Formula	Space group	lab value	Functional	Remark	Result
monoclinic Cu$_7$Ni$_4$Ti$_2$VO$_{14}$	C2/m	-	r2SCAN+U	the magnetic order is undecided	site magnetic moment (max.) 1.66 Bohr magnetons; μ$_{0M}$ 0.30 T; absolute spin polarisation at the Fermi level 100 %; FM stabilisation energy against the most favourable competing order 3.2 meV per magnetic atom
SrCoMoN3	P-1	-	r²SCAN	-	site magnetic moment (max.) 1.99 Bohr magnetons; μ$_{0M}$ 0.00 T; FM stabilisation energy against the most favourable competing order -100 meV per magnetic atom
triclinic Cu$_2$Hg$_2$SnO$_5$	P1	-	r2SCAN+rVV10	-	site magnetic moment (max.) 0.59 Bohr magnetons; μ$_{0M}$ 0.00 T; absolute spin polarisation at the Fermi level 0.00 %
tetragonal CaNi$_9$O$_{10}$	P4/mmm	-	r2SCAN+U+rVV10	-	site magnetic moment (max.) 1.66 Bohr magnetons; μ$_{0M}$ 0.00 T; FM stabilisation energy against the most favourable competing order -100 meV per magnetic atom
MnSnO3	R3c	-	r²SCAN	-	site magnetic moment (max.) 4.11 Bohr magnetons; μ$_{0M}$ 0.00 T; FM stabilisation energy against the most favourable competing order -32 meV per magnetic atom
Fe8OsAl6Si9	P-1	-	r²SCAN	-	site magnetic moment (max.) 0.48 Bohr magnetons; μ$_{0M}$ 0.00 T
trigonal Ta$_4$WFe	P-3m1	-	r²SCAN	-	site magnetic moment (max.) 2.11 Bohr magnetons; μ$_{0M}$ 0.00 T; absolute spin polarisation at the Fermi level 0.00 %; FM stabilisation energy against the most favourable competing order -32 meV per magnetic atom
monoclinic CrFe$_5$C$_3$	P2/m	-	PBEsol	-	site magnetic moment (max.) 1.52 Bohr magnetons; μ$_{0M}$ 1.16 T; absolute spin polarisation at the Fermi level 29 %; FM stabilisation energy against the most favourable competing order 39 meV per magnetic atom
orthorhombic NaMnO$_2$	Pmmn	NaMnO2 (C2/m): ordered moment 2.92 μB (for Mn, neutron powder diffraction)	r2SCAN+U	-	site magnetic moment (max.) 3.31 Bohr magnetons; μ$_{0M}$ 0.00 T; FM stabilisation energy against the most favourable competing order -75 meV per magnetic atom
tetragonal GeIrO$_4$	P-42$_1$m	-	r²SCAN	-	site magnetic moment (max.) 0.32 Bohr magnetons; μ$_{0M}$ 0.00 T; absolute spin polarisation at the Fermi level 0.00 %; FM stabilisation energy against the most favourable competing order -15 meV per magnetic atom
orthorhombic Sr$_7$Cu$_8$VO$_{16}$	Imm2	-	r2SCAN+U	-	site magnetic moment (max.) 1.56 Bohr magnetons; μ$_{0M}$ 0.06 T; absolute spin polarisation at the Fermi level 2 %; FM stabilisation energy against the most favourable competing order -43 meV per magnetic atom
Fe2Al5Ge3	R-3m	-	r²SCAN	-	site magnetic moment (max.) 1.38 Bohr magnetons; μ$_{0M}$ 0.00 T; absolute spin polarisation at the Fermi level 0.00 %; FM stabilisation energy against the most favourable competing order -84 meV per magnetic atom
double perovskite Ca$_2$MnReO$_6$	-	ordered moment 4.35 μB (for Mn, at 2 K, by neutron diffraction, on a powder)	r2SCAN+U	the magnetic order is undecided	site magnetic moment (max.) 4.10 Bohr magnetons; μ$_{0M}$ 0.39 T; absolute spin polarisation at the Fermi level 100 %; FM stabilisation energy against the most favourable competing order -48 meV per magnetic atom
cubic Mn$_3$NiC	Pm-3m	-	r²SCAN	-	site magnetic moment (max.) 2.93 Bohr magnetons; μ$_{0M}$ 0.00 T; absolute spin polarisation at the Fermi level 0.00 %; FM stabilisation energy against the most favourable competing order -28 meV per magnetic atom
monoclinic Mo$_2$O$_5$	C2/c	-	r2SCAN+U	-	site magnetic moment (max.) 1.51 Bohr magnetons; μ$_{0M}$ 0.00 T; FM stabilisation energy against the most favourable competing order -1 meV per magnetic atom
tetragonal RbNi$_{12}$Cu$_3$Zn$_7$Te$_2$	P4/mmm	-	r²SCAN	the magnetic order is undecided	site magnetic moment (max.) 0.24 Bohr magnetons; μ$_{0M}$ 0.00 T; absolute spin polarisation at the Fermi level 0.00 %; FM stabilisation energy against the most favourable competing order -1 meV per magnetic atom